DFT results

cubic potassium hexachloromanganate(IV) (space group #225)
functional: r2SCAN+U+rVV10
volume: 24.4 A^3/atom
measured: volume = 24.92 Å³/atom (diffraction)

monoclinic Mn₂Cs₅O₆ (space group #12)
functional: DFT (r2SCAN)
computed Eg^dir: 1.10 eV

TlInS2 (space group P3121)
functional: r2SCANh
computed Eg^dir: 2.60 eV
density: 5.33 g/cm3
energy relative to competing phases: 108 meV/atom
measured: TlInS2 (layered, C2/c): smallest direct gap = 2.58 eV (10 K, absorption and reflection spectroscopy)

zinc-blende cadmium oxide, neutral vacant O site, 32-atom simulation cell
functional: DFT (PBEsol)
computed largest eigenvalue gap in the neighborhood of the Fermi level: 1.077 eV
computed HOMO-LUMO energy gap ΔEHL: 1.077 eV
measured: undoped CdO (Fm-3m): optical gap = 2.5 eV

rhombohedral RhNaO₂ (space group #166)
functional: DFT (PBEsol)
lowest ω_opt(Γ) (< 0 if imaginary): -118.5 cm⁻¹

monoclinic Sn₂GeGa (space group #8)
functional: PET-MAD-S 1.6 (machine-learned potential)
ΔEf: 0.19 eV atom⁻¹

hexagonal PtCa (space group #194)
functional: DFT (PBEsol)
Allen–Dynes logarithmic average frequency: 9.8 meV
product λ⟨ω²⟩ of EPC constant and mean square phonon frequency: 29 meV²

NaI (space group Fm-3m)
functional: DFT (PBE)
volume: 34.6 A^3/atom
measured: volume = 33.90 Å³/atom (diffraction)